Calculated properties

Q: What does hybrid DFT (HSE06) give for NiO (space group R-3m) (+1.5% strain along [1-100], no Poisson relaxation) (remark: doubtful)?
A: The directionally averaged hole effective mass (harmonic mean) is 0.895 m_0.
As measured, unstrained NiO (rocksalt, Fm-3m) has a hole mass of 6 m_e.

Q: What does DFT (PBEsol) give for Cs3AuO (space group Pm-3m)?
A: The ΔH_f is -0.65 eV per atom.

Q: What does hybrid DFT (HSE06) give for Hg3AsS4Br (space group P6_3mc) (geometry: r2SCAN)?
A: The calculated VBM–CBM gap is 2.38 eV.
As measured, it has an optical gap of 2.43 eV (taken as an indirect gap, at room temperature, from a Tauc plot of absorption, on a single crystal).

Q: What does DFT (r2SCAN) give for SrSnSe2F (space group P4/nmm)?
A: The ΔH_f is -1.93 eV per atom.

Q: What does r²SCAN+U and HSE06 give for Fe2WO6 (space group Pbcn)?
A: The highest infrared-active longitudinal optical mode frequency is 839 cm-1.

Q: What does hybrid DFT (HSE06) give for zircon-type GdAsO4 (shear strain of +1.12% between the [110] and [001] directions)?
A: The frequency of the lowest Γ-point optical mode (negative values denote imaginary frequencies) is 99.89 cm-1.

Task: estimate the r²SCAN+rVV10 shifted to the HSE06 gap result for Cs3LaSm2S6 (space group C2/m).
Answer: refractive index n for 589 nm light polarised normal to (001) 2.21, RI at 589 nm (along b) 2.30 and n_a(589 nm) 2.30

Q: What does DFT (r2SCAN) give for YPd6Si4 (space group P-6m2)?
A: The ε″ (interband, 0.5 eV) is 55, the ε″ (interband, 0.75 eV) is 47, the ε″ (interband, 1 eV) is 34, the ε″ (interband, 1.25 eV) is 25, the ε″ (interband, 1.5 eV) is 22 and the ε″ (interband, 2 eV) is 13.

Q: What does r²SCAN+U give for Sr2BiCoO6 (space group I4/m)?
A: The electron effective mass m* is 0.53 m_0.

Task: estimate the DFT (r2SCAN) result for ScMg3Cu4 (space group P4/mmm).
Answer: average volume per atom 15.7 Å³ per atom

Task: estimate the r²SCAN+rVV10 result for C6H7IN2S (space group P-1).
Answer: electron effective mass m_n* (density of states) 2.9 m_0, effective density of states in the conduction band at room temperature 1.2e+20 cm⁻³, energy offset of the second conduction band from the first 0.15 eV, hole mass 1.5 m_0, m_h* (DOS) 5.2 m_0 and VB effective density of states at room temperature 3e+20 cm⁻³

Task: estimate the r²SCAN+rVV10 result for AsO2 (space group P-1).
Answer: electron effective mass m* 1.10 m_0

Task: estimate the r²SCAN+rVV10 result for CsAlCl4 (space group Pnma).
Answer: electron effective mass along a 0.43 m_0, m_e*[010] 0.44 m_0 and c-axis electron effective mass 0.44 m_0

Q: What does DFT (r2SCAN) give for olivine-type Na2BeF4?
A: The shear modulus is 23 GPa and the elastic modulus (E) is 58 GPa.

Q: What does DFT (r2SCAN) give for Y2Ni2Al (space group C2/c)?
A: The shear modulus is 36.0 GPa, the elastic modulus (E) is 95.8 GPa, the Poisson's ratio (μ) is 0.33, the crystal density is 5.72 g/cm^3, the bulk modulus B is 94.4 GPa and the universal elastic anisotropy index is 0.18.

Q: What does r²SCAN+SOC give for Ba2TiSe3S (space group Immm) (remark: The undoped crystal's own electrons and holes change the coefficient by 10 μV/K or more up to 10²⁰ per cm³ at 300 K, up to 10²⁰ at 600 K and up to 10²¹ at 900 K, and the second set's often at heavier doping and lower temperature too. Those values, of which some even have their sign reversed, hang on the gap, and on giving electrons and holes the same relaxation time. r2SCAN usually makes a gap too narrow. HSE06 gives these bands a gap of 0.36 eV)?
A: The Seebeck coefficient S_c of the undoped material at room temperature is 342 μV/K, the Seebeck coefficient S_c of the undoped material at 600 K is 340 μV/K and the Seebeck coefficient S_c of the undoped material at 900 K is 336 μV/K.